Compound & Symmetry & Case & Method & Remark & Result & experimental value \\
\hline
SnPbTe2 & P4/mmm & - & PBEsol & - & theoretical band gap 0.00 eV & - \\
GaBP2 & P-4m2 & constrained to the GaBAs2 lattice & PBEsol & doubtful & static relative permittivity 13.1 & - \\
K2SrTa2O7 & I4/mmm & - & HSE06 & - & theoretical direct gap E_g^dir 4.10 eV; theoretical E_g^SOC 3.61 eV & band gap 3.8 eV (powder, diffuse reflectance) \\
ordered K0.25Na0.75H & Pm-3m & - & PBE & - & NaH–KH mixing energy (Fm-3m endmembers as reference) 46.36 meV per atom & - \\
Ti3TlN & Pm-3m & - & r2SCAN & - & atomic volume 14.9 A^3/atom & - \\
SrCdSb2 & P21/m & - & HSE06 & - & theoretical band gap 0.00 eV & - \\
Rb (rubidium) & Im-3m & +0.8% isotropic strain within the (111) plane & vdW-DF-cx & - & theoretical band gap 0.00 eV & unstrained Rb (Im-3m): band gap 0 eV (a metal, no gap) \\
1T-HfS2 & P-3m1 & sheet, 3 layers & PET-OMAD-S+D3(BJ) (machine-learned potential) & - & energy of cleavage 0.70 J/m² & - \\